Simulation summary

Calculations on AlNbO4 (I-4m2) (-2% biaxial strain in the (001) plane) with r2SCAN yield an energy relative to the unstrained cell of 10.58 meV/atom and a mean in-plane stress, positive in tension of -7.280 GPa.

Calculations on Cu3Cr(PO4)4 (Pm) with r2SCAN yield a formation energy of -1.77 eV/atom.

Calculations on Ba3Ag4In7 (C2/m) with r2SCAN yield a states at the Fermi level of 0.54 per eV per atom.

With r2SCAN, we obtain for BaTaO3 (Pm-3m) a least plasma energy over polarisations of 4.84 eV, a ratio of the second-greatest to the greatest of the three principal plasma energies of 1, a share of sunlight that a flat surface absorbs of 39 %, a transmittance of daylight through a film 10 nm thick of 85 %, a plasmonic quality −ε1/ε2 at 633 nm of 1.67 and a reflectance at 633 nm of 58 %.

With r2SCAN, we obtain for amorphous Si2Y2O7 on 4H-SiC (remark: a learned potential made the glass) an insulator density of 3.71 g/cm³ and an insulator's optical permittivity of 2.92.

With HSE06, we obtain for full-Heusler Fe2TaAl (Fm-3m) a computed band gap with spin-orbit coupling of 1.57 eV and a computed least direct gap with spin-orbit coupling of 1.57 eV.

With HSE06, we obtain for Y2UC3 (C2/m) a computed least direct gap of 0.52 eV, a density of 7.92 g/cm³ and an energy above competing phases of 6 meV/atom.

With r2SCAN, we obtain for Pr2Al3Ge4 (Cmce) an interband ε2 (0.5 eV) of 45, an interband ε2 (0.75 eV) of 40, an interband ε2 (1 eV) of 44, an interband ε2 (1.25 eV) of 44, an interband ε2 (1.5 eV) of 42 and an interband ε2 (2 eV) of 34.

With BEEF-vdW, we obtain for La2Ni8SiGe (Immm) a volume of 14.9 Å³/atom.

With PET-OMat-S (machine-learned potential), we obtain for HfTi2V6Mn3 (Immm) (-3.6% biaxial strain in the (001) plane) a lowest optical phonon at the zone centre (negative if imaginary) of 131.2 cm⁻¹.

Calculations on the (1 0 -2) face of Hf3ZrO8 (P-1) (terminated by 4 O, with 2 O beneath) with r2SCAN yield a surface energy of 1.59 J/m2.

With r2SCAN, we obtain for Hf6NiTe2 (P-62m) an interband ε2 (3 eV) of 15 and an interband ε2 (5 eV) of 9.6.

With HSEsol, we obtain for a platinum-for-copper substitution (Pt_Cu) (site 3 of 3) in VPd6Cu5 (C2/m) (1 in 15) a density of states within about 0.4 eV of the Fermi level of 0.371 states/eV per atom.

Calculations on PdAu2Ga8 (C2/m) with r2SCAN yield a field gradient Vzz (Pd) of -1.25 ×10²¹ V/m², a quadrupole coupling size (Pd) of 19.9 MHz and a highest NQR line (Pd) of 5.91 MHz.

With r2SCAN, we obtain for ZrTi4Co (P4/mmm) a formation energy of -0.10 eV/atom.

With r2SCAN, we obtain for La4RuIr (C2/c) a field gradient Vzz (Ru) of 5.45 ×10²¹ V/m², a field gradient's asymmetry (Ru) of 0.01, a quadrupole coupling size (Ru) of 60.6 MHz and a highest NQR line (Ru) of 18.2 MHz.

With r2SCAN, we obtain for the (0 1 0) face of Sr2YRhO6 (P21/c) (O-terminated, with O and Sr beneath) an outer atoms move out from slab middle (O) of -0.38 Å.

Calculations on Ba2CdSeO6 (Fm-3m) with vdW-DF3-opt2 yield a longitudinal speed of sound in a polycrystal of 5.521 km/s, a transverse speed of sound in a polycrystal of 3.070 km/s and an elastic Debye temperature of 423.7 K.

With r2SCAN, we obtain for Zr2AgAl (I4/mmm) a reflectance (450 nm) of 46 %, a reflectance (550 nm) of 46 %, a reflectance (633 nm) of 46 % and a reflectance (650 nm) of 46 %.

Calculations on Ni3Pd6Sb (C2/m) with r2SCAN yield a volume of 14.2 Å³/atom.

With r2SCAN + SOC, we obtain for La5YN6 (C2/m) (remark: The undoped crystal's own electrons and holes change the coefficient by 10 μV/K or more up to 10¹⁸ per cm³ at 300 K, up to 10²⁰ at 600 K and up to 10²⁰ at 900 K, and the second set's often at heavier doping and lower temperature too. Those values, of which some even have their sign reversed, hang on the gap, and on giving electrons and holes the same relaxation time. r2SCAN usually makes a gap too narrow. HSE06 gives these bands a gap of 0.74 eV) a undoped Seebeck coefficient with scattering by density of states (300 K) of -337 μV/K, a undoped Seebeck coefficient with scattering by density of states (600 K) of -242 μV/K and a undoped Seebeck coefficient with scattering by density of states (900 K) of -194 μV/K.

Calculations on CdAl2Te2Se2 (P1) with r2SCAN+rVV10 shifted to the HSE06 gap yield a refractive index at long wavelengths of 2.55, an electronic permittivity of 6.48, a refractive index at 589 nm of 2.74, a birefringence at long wavelengths of 0.038, a birefringence at 589 nm of 0.056 and an onset of direct absorption at 1 per μm of 2.81 eV.

With HSE06, we obtain for Ruddlesden–Popper BaLa2In2O7 a volume of 15.2 Å³/atom. Measurements on it find a volume of 15.18 Å³/atom (diffraction).

With r2SCAN+rVV10, we obtain for ZnGaAsTe (Pmn21) a bulk modulus of 62 GPa.

With PBEsol, we obtain for CoAgCu3 (R3m) a formation energy of 0.17 eV/atom.

Calculations on conduction electrons in SrBi2B4O10 (P-1) with r2SCAN + SOC (remark: The electrons are so heavy that they may hop rather than move in bands, which the calculation assumes) yield a Seebeck coefficient at 300 K (doping 1e+18 per cm³) of -686 μV/K, a Seebeck coefficient at 300 K (doping 1e+19 per cm³) of -488 μV/K, a Seebeck coefficient at 300 K (doping 1e+20 per cm³) of -289 μV/K and a Seebeck coefficient at 300 K (doping 1e+21 per cm³) of -89 μV/K.

With HSE06, we obtain for the (11-20) surface of AuInSb (P3m1) (8.1 Å film) (remark: doubtful) a work function of 4.49 eV.

Calculations on CdI2-type SiS2 (+1% uniaxial strain along [11-20]) with rVV10 yield an energy relative to the unstrained cell of 0.981 meV/atom and a uniaxial stress, positive in tension of 1.664 GPa.

Calculations on Mg2CdZn2S5 (I-4m2) with r2SCAN yield a lattice thermal conductivity along a at 300 K by the Boltzmann equation in r2SCAN of 10.82 W/(m K), a lattice thermal conductivity along b at 300 K by the Boltzmann equation in r2SCAN of 10.82 W/(m K), a lattice thermal conductivity along c at 300 K by the Boltzmann equation in r2SCAN of 6.32 W/(m K), a free path beyond which half of the heat is carried at 300 K by the Boltzmann equation in r2SCAN of 94.3 nm, a mean lattice thermal conductivity with one isotope of each element at 300 K by the Boltzmann equation in r2SCAN of 9.64 W/(m K) and a share of the heat-carrying phonons' scattering that is by four-phonon collisions at 300 K by the Boltzmann equation in r2SCAN of 12.0 %.

Calculations on Sc5Mg2NiPd2 (P4/mbm) with r2SCAN yield a resistivity times mean free path along worst axis of 22.7 ×10⁻¹⁶ Ω m².

Calculations on Rb2GeSeTe (P21/m) with PET-OMat-S (machine-learned potential) (remark: without LO-TO splitting) yield a highest zone-center phonon of 241 cm-1.

Calculations on YVOSe2 (C2/m) (at 300 K) with r2SCAN yield a lattice thermal conductivity (a) of 3.2 W/(m K), a lattice thermal conductivity (b) of 4.1 W/(m K) and a lattice thermal conductivity (c) of 2.6 W/(m K).